Calculated properties

- YZnAsO (R-3m): r2SCAN gap slope with pressure 14.9 meV/GPa, calculated gap slope with log volume -1.47 eV, calculated least direct gap slope with log volume -1.66 eV, hydrostatic bulk modulus 98.5 GPa
- Hf2AgCu (P4mm): PET-MAD-S 1.6 (machine-learned potential) shear modulus (Hill average) 52.09 GPa, Young's modulus (Hill average) 136.8 GPa, elastic constant C11 162.6 GPa, elastic constant C12 107.0 GPa, elastic constant C13 99.75 GPa, elastic constant C33 159.8 GPa
- IrAl2 (P-62m): PET-OMAD-S (machine-learned potential) bulk modulus 174 GPa
- Rb2UO2Cl4·2H2O (P-1): r2SCAN rms displacement at 298 K (Rb, a) 0.208 Å, rms displacement at 298 K (Rb, b) 0.207 Å, rms displacement at 298 K (Rb, c) 0.174 Å, rms displacement at 298 K (U, a) 0.158 Å, rms displacement at 298 K (U, b) 0.174 Å, rms displacement at 298 K (U, c) 0.150 Å
- wolframite-type MnMoO4 (P2/c): LC-ωPBE net moment 0.83 μB per atom
- MgMn5O8 (I-4m2), Re at the Mn position (site 1 of 2), 1 in every 10 substituted: PBEsol (remark: not the ground state) substitution energy 3.74 eV
- Ba3MnNb2O9 (P-3m1): r2SCAN+U highest phonon frequency 800 cm-1, highest longitudinal phonon frequency at gamma 790 cm-1, mean phonon frequency 291 cm-1, Debye temperature of the mean phonon frequency 559 K, widest phonon gap 59 cm-1, zero point energy 54.2 meV/atom
- CoPt2Ge4 (C2/m): r2SCAN volume 16.0 Å³ per atom
- WC-type MoP (10-10) deposited on cubic ZnS (110): r2SCAN+rVV10 (remark: this method failed a lab check: work of separation) work of separation 0.555 J/m²
- Ca5NpN5 (C2/m): r2SCAN sizes of spin moments (with spin-orbit coupling, Np) 1.09 μB, net spin moment (with spin-orbit coupling) 1.00 μB per formula unit
- MgFe2O2(BO3) (Pbam): r2SCAN+U shifted to the HSE06 gap calculated onset above band gap 0.00 eV, onset of direct absorption at 10 per μm 1.84 eV, efficiency of an ideal solar cell 0.5 μm thick by direct absorption 20.6 %
- ordered Ti0.5Hf0.5S0.5Se1.5 (P3m1), at a pressure of 1.5 GPa: r2SCAN+rVV10 lowest optical phonon at the zone centre (negative if imaginary) 31.13 cm⁻¹
- BaErCuS3 (Cmcm): DD-r2SCANH (remark: 4f levels left out) excess of the least direct gap over the band gap by DD-r2SCANH 0.23 eV
- BaYFe2O5 (P4/mmm): LDA (remark: not the ground state) net moment 0.79 μB per atom
- CaLaAgTe3 (P21/m), antisite Ag on the Ca sublattice, growth conditions most conducive to defect formation: r2SCAN+rVV10 with HSE06 band edges (remark: further charges may be stable) formation energy with Fermi level at valence band top (charge 0) 1.14 eV, formation energy with Fermi level at valence band top (charge -1) 1.24 eV
- non-crystalline Si0.5K0.25P0.25O1.75: r2SCAN+rVV10 (remark: a learned potential made the glass; this method failed its lab check; its conductivities tend to be low) Allen-Feldman thermal conductivity (100 K) 0.311 W/(m K), Allen-Feldman thermal conductivity (150 K) 0.399 W/(m K), Allen-Feldman thermal conductivity (200 K) 0.460 W/(m K), Allen-Feldman thermal conductivity (250 K) 0.506 W/(m K), Allen-Feldman thermal conductivity (400 K) 0.590 W/(m K), Allen-Feldman thermal conductivity (500 K) 0.623 W/(m K)
- Ti3Mg on a-Al2O3: r2SCAN (remark: a learned potential made the glass; this method failed a lab check: effective work function on HfO₂) effective work function 3.638 eV
- Eu(SO4)F (Pnma): r2SCAN electrons per atom (filled shells, O 2p) 4.8, band centre from the valence band top (filled shells, O 2p) -2.78 eV, electrons per atom (filled shells, F 2p) 5.5, band centre from the valence band top (filled shells, F 2p) -2.41 eV
- rhombohedral B (01-12) deposited on M-LiTa3O8 (010): r2SCAN+rVV10 work of separation 2.40 J/m², shortest distance across 1.42 Å, interface dipole -0.01 eV
- Mn3Ti(PO4)4 (Pm): r2SCAN+U nearest neighbours (P–O) 1.50 Å, nearest neighbours (Mn–O) 1.86 Å, nearest neighbours (Ti–O) 1.89 Å
- ordered Hg0.5Cd0.5Te (R3m): r2SCAN+rVV10 rms displacement along one axis at 298 K (Hg) 0.213 Å, rms displacement along one axis at 298 K (Cd) 0.173 Å, rms displacement along one axis at 298 K (Te) 0.157 Å
- Ag2Ni2O5 (Fmmm): r2SCAN+U plasma frequency 1.60 eV, rms Fermi velocity 1.93 ×10⁵ m/s, resistivity times mean free path 43.8 ×10⁻¹⁶ Ω m², lowest plasma frequency 0.82 eV, highest plasma frequency 2.12 eV, resistivity times mean free path along best axis 31.4 ×10⁻¹⁶ Ω m²
- KLi2PSe4 (I-42m): r2SCAN+rVV10 energy above hull 0.0 meV/atom, cohesive energy 3.28 eV/atom, density 3.42 g/cm³
- LiI (P63/mmc): vdW-DF-C09 elastic Debye temperature 211.5 K [measured: LiI (Fm-3m): Debye temperature = 200 K (from the low-temperature heat capacity)]
- LaNiAs2 (I-4m2): r2SCAN plasma frequency 3.99 eV, rms Fermi velocity 5.51 ×10⁵ m/s, resistivity times mean free path 17.3 ×10⁻¹⁶ Ω m², lowest plasma frequency 3.96 eV, highest plasma frequency 4.05 eV, resistivity times mean free path along best axis 16.0 ×10⁻¹⁶ Ω m²
- Ca3Au5 (P-62m): r2SCAN interband ε2 (0.5 eV) 42, interband ε2 (0.75 eV) 22, interband ε2 (1 eV) 19, interband ε2 (1.25 eV) 27, interband ε2 (1.5 eV) 23, interband ε2 (2 eV) 11
- CaAuCd (Pnma): r2SCAN (remark: metallic, and in good metals electrons carry most of the heat) bulk over shear modulus 2.69, longitudinal sound speed 3.33 km/s, transverse sound speed 1.66 km/s, mean sound speed 1.86 km/s, Debye temperature 194 K, minimum lattice thermal conductivity 0.45 W/(m K)
- La2GeS5 (1 0 0) surface (Pbam), 3.9 Å thick layer: r2SCAN+rVV10 surface energy 0.76 J/m²
- Ag5(PO4)F2 (Amm2): r2SCAN (remark: elastically unstable) elastic constant (C44) 12.8 GPa, elastic constant (C55) 6.7 GPa, elastic constant (C66) -21.3 GPa
- YZn2Si2 (C2/m), lattice fixed to that of YAl2Si2: LDA (VWN) calculated band gap 0.00 eV
- D019 Fe3Ga, neutral Ga-site vacancy, Ga-rich chemical potentials: r2SCAN defect formation energy 2.55 eV
- BaSr2ZnO4 (Cmcm): r2SCAN electron mass (along a) 0.38 m_e, electron mass (along c) 0.43 m_e, electron mass (along b) 0.67 m_e